Calculated properties

Task: estimate the DFT-PBEsol result for Co$_6$Fe$_3$Ni$_2$Pd$_4$ (P1, #1).
Answer: average volume per atom 11.9 Å^3/atom

Task: estimate the DFT-r2SCAN result for Pt$_5$Zr (Cmmm, #65).
Answer: average volume per atom 16.0 Å^3/atom

Q: What does EAM (force field) give for CuMoTi (P4/nmm, #129) (+1.5% (100) biaxial strain)?
A: The average volume per atom is 15.4 Å^3/atom.

Q: What does r2SCAN+rVV10 give for WB2 (Cmmm)?
A: The average volume per atom is 8.7 Å^3/atom.
In the lab, WB2 (P6/mmm) shows a volume of 8.03 Å³/atom (diffraction).

Q: What does DFT-r2SCAN give for N$_2$Sc$_3$Sn$_2$Ti (P3m1, #156)?
A: The average volume per atom is 16.2 Å^3/atom.

Task: estimate the PBE0 result for chalcopyrite As$_2$GeMn.
Answer: average volume per atom 23.9 Å^3/atom

Q: What does DFT-r2SCAN give for TaNb3Ru6 (P21/m)?
A: The average volume per atom is 15.4 Å^3/atom.

Task: estimate the DFT-r2SCAN result for NbWCN (Pm) (-1.5% biaxial strain in the (001) plane).
Answer: average volume per atom 12.6 Å^3/atom

Task: estimate the r2SCAN+rVV10 result for Ca$_2$HSb (P4/nmm, #129).
Answer: average volume per atom 22.5 Å^3/atom

Task: estimate the r2SCAN+rVV10 result for Bi$_2$ILaO$_4$ (P4/mmm, #123).
Answer: average volume per atom 19.3 Å^3/atom
Measurements on it find a volume of 19.32 Å³/atom (diffraction).

Q: What does r2SCAN+rVV10 give for Bi$_5$In$_2$Ni$_3$ (P-3m1, #164)?
A: The average volume per atom is 25.5 Å^3/atom.

Task: estimate the r2SCAN+U result for Mn$_4$Na$_8$O$_{11}$ (P1, #1).
Answer: average volume per atom 11.1 Å^3/atom

Q: What does DFT-r2SCAN give for AgAu$_3$Cs$_2$Rb$_2$S$_2$Se$_2$ (P1, #1)?
A: The average volume per atom is 37.3 Å^3/atom.

Q: What does r2SCAN+rVV10 give for AgAsInO$_5$ (P-1, #2)?
A: The average volume per atom is 13.0 Å^3/atom.

Task: estimate the DFT-r2SCAN result for LiNiH3 (Pm-3m).
Answer: average volume per atom 6.7 Å^3/atom

Q: What does DFT-r2SCAN give for C$_2$NbTi$_2$ (C2/c, #15)?
A: The average volume per atom is 12.5 Å^3/atom.